Y2Os3Al7Si2 [Cmcm] / a learned potential, quasi-harmonic to first order, at constant pressure, on a structure that the potential relaxed and DFT didn't / constant-pressure heat capacity at 300 K from a machine-learning potential 315 J/(mol K)
BaSiN2 [Cmce, No. 64] / PBEsol, quasi-harmonic to first order, at constant pressure, with the electrons' part, if any / isobaric heat capacity C_p at 300 K (PBEsol) 71.6 J/(mol K)
SrHf(BO3)2 [R-3, No. 148] / PBEsol, quasi-harmonic to first order, at constant pressure / isobaric heat capacity C_p at 300 K (PBEsol) 165 J/(mol K)
KMg4B3O9 [P2/c, No. 13] / a learned potential, harmonic, at constant volume, on a structure that the potential relaxed and DFT didn't / MLIP harmonic C_V(298 K) 269 J/(mol K)
Y3LuPt4Sb4 [P-43m, No. 215] / DFT-PBEsol / average linear CTE at 300 K 9.377 10⁻⁶/K / Grüneisen constant γ at 300 K 1.815 / isobaric heat capacity at 300 K 293.2 J/(mol K) / 298.15 K entropy 466.1 J/(mol K)
strontiofluorite (strontium difluoride) (SrF2) / PET-OMAD-S (machine-learned potential) / average linear CTE at 300 K 18.75 10⁻⁶/K / Grüneisen constant γ at 300 K 1.746 / isobaric heat capacity at 300 K 70.14 J/(mol K) / 298.15 K entropy 82.71 J/(mol K) [expt.: linear thermal expansion coefficient 18.1 10⁻⁶/K (fluorite, single crystal), Grüneisen parameter 1.62 (fluorite, thermal expansion data), heat capacity 69.9 J/(mol K) (polycrystal, cast), standard entropy 82.13 J/(mol K) (298 K)]
SrPtP2 [Cmcm, No. 63] / PET-OMAD, quasi-harmonic to first order, at constant pressure (on a structure that the potential relaxed and DFT didn't) / constant-pressure heat capacity at 300 K from a machine-learning potential 91.6 J/(mol K)
B1 hafnium mononitride (HfN) / DFT-PBEsol / average linear CTE at 300 K 6.060 10⁻⁶/K / Grüneisen constant γ at 300 K 1.831 / isobaric heat capacity at 300 K 40.08 J/(mol K) / 298.15 K entropy 44.20 J/(mol K) [expt.: linear thermal expansion coefficient 6.9 10⁻⁶/K (293 to 1373 K, porosity 3.1%), heat capacity 39.4 J/(mol K) (298.15 K), standard entropy 45 J/(mol K) (298 K)]
tricalcium magnesium disilicate (Ca3MgSi2O8) [P21/c, No. 14] / a learned potential, quasi-harmonic to first order, at constant pressure, on a structure that the potential relaxed and DFT didn't / constant-pressure heat capacity at 300 K from a machine-learning potential 251 J/(mol K) [expt.: heat capacity 251.6 J/(mol K) (merwinite, 296.43 K)]
LiGe2SbTe4 [Cmmm, No. 65], temperature: 300 / PET-OMAD, anharmonic (SCPH), at 300 K (on a structure that the potential relaxed and DFT didn't) / MLIP-based SCPH volume V at T = 300 K 26.95 Å^3/atom / S_vib (300 K, SCPH, MLIP) 357.6 J/(mol K)
Ca4BiTe2I [Cmmm] / a learned potential, harmonic, at constant volume, on a structure that the potential relaxed and DFT didn't / MLIP harmonic C_V(298 K) 193.6 J/(mol K)
SrLiP [P63/mmc, No. 194] / DFT-PBEsol / lowest q = 0 optical phonon frequency ν_opt (minus sign if imaginary) 93.80 cm-1 / average linear CTE at 300 K 13.87 10⁻⁶/K / linear thermal expansion coefficient perpendicular to the c axis at 300 K 18.79 10⁻⁶/K / c-axis coefficient of thermal expansion (CTE) at 300 K 4.016 10⁻⁶/K / Grüneisen constant γ at 300 K 1.144 / isobaric heat capacity at 300 K 67.89 J/(mol K)
rock-salt CsBr [Fm-3m] / DFT-PBE / average linear CTE at 300 K 44.12 10⁻⁶/K / Grüneisen constant γ at 300 K 1.685 / isobaric heat capacity at 300 K 52.90 J/(mol K) / 298.15 K entropy 120.72 J/(mol K) [expt.: CsBr (CsCl structure, Pm-3m): Grüneisen parameter 1.956 (300 K), heat capacity 51.8 J/(mol K) (300 K); CsBr (Pm-3m): linear thermal expansion coefficient 46.6 10⁻⁶/K (300 K), standard entropy 113.1 J/(mol K) (298.15 K, evaluated compilation)]
Mg4Ag3AuSb4 [P-43m] / DFT-PBEsol / average linear CTE at 300 K 15.62 10⁻⁶/K / Grüneisen constant γ at 300 K 1.844 / isobaric heat capacity at 300 K 296.6 J/(mol K) / 298.15 K entropy 473.0 J/(mol K)
ZrRuSn [P-62m, No. 189], element: Sn / PBEsol, harmonic, at constant volume / harmonic lattice specific heat at 298 K computed with the PBEsol functional 71.4 J/(mol K)
cristobalite-type BPO4 [I-4] / PBEsol, quasi-harmonic to first order, at constant pressure / isobaric heat capacity C_p at 300 K (PBEsol) 79.8 J/(mol K)